DFT results

[r2SCAN meta-GGA] Al₂O₃/crystalline Hf₃YC₄ interface, interfacial oxygen 7 nm⁻² (remark: a learned potential made the glass): work function of the parted electrode = 4.454 eV
[PET-MAD-S 1.6 (machine-learned potential)] GaAl₃N₃P (space group Cm, monoclinic), +1.5% biaxial strain parallel to (010): volume = 13.1 Å³/atom
[PBEsol+DMFT] Ba₂PtPdPb₄ (space group Amm2, orthorhombic): largest lasting moment of a d shell in the paramagnet = 0.011 μB, largest instantaneous moment of a d shell = 0.634 μB, mass enhancement of the quasiparticles = 1.002
[r2SCAN meta-GGA] MgAu on ZnO(10-10): interface energy = -2.21 J/m²
[DFT (PBEsol)] V₆WNb (space group P4/mmm, tetragonal): volume = 13.9 Å³/atom
[r2SCAN meta-GGA] L12 TiCo3 (space group Pm-3m), -1.2% biaxial strain in the (111) plane (remark: doubtful): lowest optical phonon at the zone centre (negative if imaginary) = 188.5 cm⁻¹
[r2SCAN+rVV10 shifted to the HSE06 gap] RaMg2Bi2 (space group P-3m1): refractive index at long wavelengths = 3.32, electronic permittivity = 11.0, refractive index at 589 nm = 4.27, birefringence at long wavelengths = 0.042, birefringence at 589 nm = 0.401, onset of direct absorption at 1 per μm = 1.01 eV
[r2SCAN + SOC] InVF₆ (space group R-3, rhombohedral): spin magnetisation = 0.21 T
[r2SCAN with HSE06 band edges] Sr₂Zr₇O₁₆ (space group R-3, rhombohedral), interstitial strontium, at the chemical potential limit most favorable to the defect: formation energy with Fermi level at valence band top (charge +2) = -2.26 eV, formation energy with Fermi level at valence band top (charge +1) = 2.16 eV
[r2SCAN+rVV10] K₃ScU₂Se₆ (space group C2/m, monoclinic): mean electron effective mass = 0.33 m_e
[optPBE-vdW] VAu (space group P4/mmm, tetragonal) (remark: not the ground state; doubtful): volume = 15.7 Å³/atom
[HSE06+D3] Al4(P2S6)3 (space group C2): density = 2.65 g/cm³, energy above competing phases = -34 meV/atom
[DFT (PBEsol)] MgVO3 (space group Cmcm), +1.6% biaxial strain in the (100) plane: volume = 14.2 Å³/atom; vs lab value: unstrained MgVO3 (Cmmm): volume 13.88 Å³/atom (diffraction)
[r2SCAN+rVV10] rock-salt PaAs(100) on hexagonal LaBr₃(10-11) (remark: this method failed a lab check: work of separation): work of separation = 0.58 J/m²
[r2SCAN meta-GGA] ScCu₈ (space group I4/mmm, tetragonal): volume = 12.5 Å³/atom
[r2SCAN+U] YCu₃GaTc₃O₁₂ (space group R-3, rhombohedral): density = 6.65 g/cm³, energy above competing phases = 29 meV/atom